First-principles data

According to LAK, ThCr2Si2-type SrCo2Si2 [I4/mmm, #139] (cell parameters taken from LaCo2Si2) has a density of states within about 0.2 eV of the Fermi level of 0.335 states/eV per atom.

According to r2SCAN+rVV10, Na4CdAs2 [R-3m] has a calculated band gap of 0.83 eV.

According to HSE06@PBE, a neutral Mg self-interstitial in cubic ordered MgTe0.25Se0.75 [P-43m, #215] (32 atoms/cell) has a calculated widest gap near the Fermi level of 1.789 eV and a calculated gap between filled and empty levels of 1.257 eV.

According to GW (G₀W₀@PBE), β-cristobalite SiO2 [I-42d, #122] (+1% isotropic strain within the (001) plane) has a calculated band gap of 8.80 eV. Experiment gives unstrained SiO2 (amorphous, fused silica) a band gap of 9.0 eV (298 K).

At the HSE06@PBE level, 2H-SiC [P63mc] (-1% biaxial strain in the (10-10) plane) shows a calculated smallest direct gap of 5.030 eV. As measured, unstrained SiC (3C, F-43m) has a smallest direct gap of 6.0 eV (298 K).

At the r2SCAN level, tetragonal NbF2 [P4_2/mnm, #136] shows a density of 4.86 g/cm³ and a cohesive energy of 4.99 eV/atom.

At the r2SCAN level, triclinic AgZnF5 [P-1, #2] shows a density of 4.65 g/cm³, an energy above competing phases of 9 meV/atom and a cohesive energy of 3.02 eV/atom.

According to r2SCAN+U, rhombohedral Cs2Co2O5 [R-3m, #166] has a largest atomic moment of 2.74 μB, a magnetisation of 0.00 T and a lead of parallel spins over the best other order of -439 meV per magnetic atom.

According to r2SCAN+U, triclinic TiCl3 [P-1, #2] has a volume of 28.7 Å³ per atom. As measured, TiCl3 (R-3) has a volume of 24.04 Å³/atom (diffraction).

At the r2SCAN+rVV10 level, tetragonal Ba2MgBiN [P4/mmm, #123] shows a shear modulus of 31 GPa and a Young's modulus of 76 GPa.

According to r2SCAN+D4, monoclinic YSeCl [P2_1/m, #11] has a density of 3.77 g/cm³ and an energy above competing phases of 83 meV/atom.

According to r2SCAN+rVV10, LiGdBi [Pnma] has a density of 8.37 g/cm³, an energy above competing phases of -25 meV/atom, a cohesive energy of 3.66 eV/atom and a states at Fermi level of 0.15 per eV per atom.

According to r2SCAN, tetragonal RbMnBiTe [I4/mmm, #139] has a density of 5.69 g/cm³, an energy above competing phases of 158 meV/atom, a cohesive energy of 2.67 eV/atom and a states at Fermi level of 0.40 per eV per atom.

According to PBE+U, Ni(OH)F [Pmn21] has a volume of 9.1 Å³ per atom.

At the r2SCAN+U+rVV10 level, KNaMn2O4 [P21/m] shows an energy of formation of -1.99 eV per atom.

At the r2SCAN+rVV10 level, the tetragonal ThOSe (100) surface [P4/nmm, #129] shows a surface semilocal ionisation energy of 4.38 eV and a surface semilocal electron affinity of 3.21 eV.